K₂Zn(N₃)₄ [I-42m, #121] / HSE06 / theoretical min. direct gap 5.11 eV
CaMgBi₂ [P4/nmm, #129] / PBEsol / electron-phonon resistivity at 300 K along the direction of highest conductivity 25.22 micro-ohm cm / maximum-to-minimum directional resistivity ratio 28.91 / electron-phonon resistivity at 77 K in the Ziman approximation 8.23 micro-ohm cm / phonon-limited (1/ρ)(dρ/dT) at T = 300 K 0.34 % per K / Drude scattering time τ at 300 K 5.9 fs / plasma frequency (PBEsol) 4.70 eV
ErPt [Cmcm, #63], (111) surface / r²SCAN / workfunction 3.52 eV
SbNbO₄ [Cmmm, #65], at 8 GPa / LDA / min. optical phonon freq. at Γ (imag. as negative) -167.9 cm-1
delafossite ScCuO₂ [R-3m, #166] / GLLB-SC / theoretical direct band gap 4.857 eV [measured: optical gap = 3.88 eV (3-layer polytype, powder, UV-vis absorption spectra)]
ThCu₂Sn₂ [I4/mmm, #139], without spin polarization / r²SCAN+rVV10 / V/N 20.8 A^3/atom
InSb deformed to +0.5% strain / golden rule on k·p from HSE with spin-orbit coupling, exact exchange interpolated by composition / spontaneous radiative recombination coefficient B 0.308 10⁻¹⁰ cm³/s
MgMnSeS [Pna2₁, #33] / r²SCAN, averaged at 300 K / direction-averaged hole mass 1.71 m0
CaSiSe₃ [C2/c, #15] / r²SCAN+rVV10 / ρ 3.88 g/cm^3 / energy relative to competing phases 74 meV/atom / atomization energy per atom 4.19 eV atom⁻¹
MnNi5 [P2/m], (001) surface / RPBE / ΔE_C (RPBE) 2.22 eV / ΔE_O (RPBE) 0.20 eV / RPBE adsorption energy difference E_ads(C) − E_ads(O) 2.02 eV
CrRhTeO₆ [P4₂nm, #102] / r²SCAN+U / largest site-resolved magnetic moment 2.40 Bohr magnetons / net magnetization 0.00 T / FM stabilisation energy against the most favourable competing order -3 meV per magnetic atom
PdGaGe [F-43m] / PBEsol with the coupling to phonons / γ 3.72 mJ/(mol K²)
RuMo [R-3m, #166], lattice fixed to that of RuRh / PBEsol / mean nearest-neighbour (NN) spacing 2.660 angstrom / mean Mo-site bond distance (CN = 12) 2.667 angstrom
LuFeO₃ [Cmcm, #63] / r²SCAN+U / largest site-resolved magnetic moment 3.94 Bohr magnetons / net magnetization 0.00 T / FM stabilisation energy against the most favourable competing order -59 meV per magnetic atom [measured: LuFeO3 (P63cm): ordered moment = 2.84 μB (for Fe, at 6 K, by neutron diffraction, on a bulk sol-gel sample); LuFeO3 (orthorhombically distorted perovskite, Pnma): saturation magnetisation = 0.0119 T]
ScBe [Pm-3m, #221] / r²SCAN / magnetic moment per atom 0.00 μB/atom
LiAlSi [F-43m, #216] / r²SCAN / min. optical phonon freq. at Γ (imag. as negative) 353.8 cm-1
RhO(OH) [Pmn21] / optB86b-vdW / ρ 6.83 g/cm^3 / energy relative to competing phases -36 meV/atom
PbGe [F-43m] / LDA / V/N 29.3 A^3/atom
KFeHgAs [P4/nmm, #129] / r²SCAN / ρ 5.87 g/cm^3 / atomization energy per atom 2.52 eV atom⁻¹ / electronic DOS g(E_F) 0.56 per eV per atom
ZnGeN₂ [R3m, #160] / PBE+D3(BJ) / incompressibility 156 GPa
Y₃Pd₂Pt₄In₃ [P-3m1, #164] / PBEsol / V/N 18.8 A^3/atom
Sc₂InAlO₆ [P-6m2, #187], lattice fixed to that of Sc₂YAlO₆ / r²SCAN / orientationally averaged effective hole mass (harmonic average) 1.338 m0
La3Au3Sb4 [I-43d] / a learned potential, quasi-harmonic to first order, on a structure that the potential relaxed and DFT didn't / direction-averaged linear CTE at 300 K (MLIP) 11.5 ppm/K / average coefficient of linear thermal expansion between 300 and 1000 K from a machine-learned interatomic potential 11.7 ppm/K / Grüneisen parameter γ at 300 K (MLIP) 1.93 / thermal pressure coefficient αK_T at 300 K (MLIP) 3.04 MPa/K / linear thermal expansion coefficient along the a axis at 300 K from a machine-learning potential 11.5 ppm/K / α_b (300 K, MLIP) 11.5 ppm/K
Mg₃ZnS₄ [Pmn2₁, #31] / DD-r²SCANH with spin-orbit coupling / theoretical E_gap 5.24 eV